DFT results

Task: estimate the r2SCAN+rVV10 result for potassium dichloroargentate in Cmcm, No. 63.
Answer: mean atomic volume 27 Å³/atom

Q: What does LDA give for L12-ordered AgCu3?
A: The mean atomic volume is 12 Å³/atom.

Task: estimate the r²SCAN result for Zn3Pb2S4Se in I-4m2, No. 119.
Answer: mean atomic volume 25 Å³/atom

Task: estimate the r²SCAN result for Ta4Nb2C3As3 in C2/c, No. 15.
Answer: mean atomic volume 14 Å³/atom

Task: estimate the HSEsol+SOC result for SrMgAu2Ga2 in P-3m1, No. 164.
Answer: mean atomic volume 21 Å³/atom

Q: What does r²SCAN give for MgCd5ZnTe7 in R3m, No. 160 (-2% uniaxial strain along [11-20])?
A: The mean atomic volume is 34 Å³/atom.

Q: What does r²SCAN give for EuRuOsP2 in I-4m2, No. 119?
A: The mean atomic volume is 18 Å³/atom.

Task: estimate the PET-MAD-S 1.6+D3(BJ) (machine-learned potential) result for C4H5BrN2O in P-1, No. 2 (-3% biaxial strain in the (001) plane).
Answer: mean atomic volume 11 Å³/atom
When unstrained C4H5BrN2O (P-1) is measured, the volume is 11.53 Å³/atom (293 K, diffraction).

Q: What does r2SCAN+rVV10 give for InAsS4 in I-4, No. 82?
A: The mean atomic volume is 25 Å³/atom.

Task: estimate the SOGGA result for L12 TiCo3 in Pm-3m, No. 221 (+0.75% biaxial strain in the (001) plane).
Answer: mean atomic volume 11 Å³/atom
As measured, unstrained TiCo3 (Pm-3m) has a volume of 11.38 Å³/atom (diffraction).

Task: estimate the GGA-PBEsol result for GdGa3O6 in R3, No. 146.
Answer: mean atomic volume 11 Å³/atom

Task: estimate the r²SCAN result for Be4ZnCdSe6 in P1.
Answer: mean atomic volume 20 Å³/atom

Q: What does r2SCAN+rVV10 give for Cs4P2S9 in C2/c, No. 15?
A: The mean atomic volume is 31 Å³/atom.

Task: estimate the r²SCAN result for B6O3N4 in P31m.
Answer: mean atomic volume 10 Å³/atom

Task: estimate the r2SCAN+rVV10 result for hafnium phosphide in P-6m2, No. 187.
Answer: mean atomic volume 18 Å³/atom

Task: estimate the r2SCAN+rVV10 result for C6H3O2NCl2 in P-1, No. 2.
Answer: mean atomic volume 12 Å³/atom
When it is measured, the volume is 12.94 Å³/atom (150 K, diffraction).

Q: What does PET-OMat-S (machine-learned potential) give for Pb4Sn3S7 in Imm2 (-1.5% uniaxial strain along [100])?
A: The mean atomic volume is 26 Å³/atom.

Task: estimate the r2SCAN+rVV10 result for LiAlC in F-43m, No. 216.
Answer: mean atomic volume 10 Å³/atom

Task: estimate the MACE-MPA-0 (machine-learned potential) result for Nb7C2N5 in Immm, No. 71 (Immm order with 29% unlike pairs).
Answer: mean atomic volume 11 Å³/atom

Task: estimate the r²SCAN result for HfSiO4 in F-43m (+1.2% uniaxial strain along [110]).
Answer: mean atomic volume 23 Å³/atom
In the lab, unstrained HfSiO4 (I41/amd) shows a volume of 10.73 Å³/atom (diffraction).

Task: estimate the rev-vdW-DF2 result for Hf3PtS8 in P-3m1, No. 164.
Answer: mean atomic volume 21 Å³/atom

Q: What does r²SCAN give for HgZnS2 in Pmn21, No. 31?
A: The mean atomic volume is 22 Å³/atom.

Q: What does r2SCANh give for Mg6Nb5O17(PO4) in Pc, No. 7?
A: The mean atomic volume is 13 Å³/atom.

Task: estimate the GGA-PBEsol result for cadmium sulphide in P42/mnm, No. 136.
Answer: mean atomic volume 26 Å³/atom
Measurements on CdS (F-43m) find a volume of 24.81 Å³/atom (diffraction).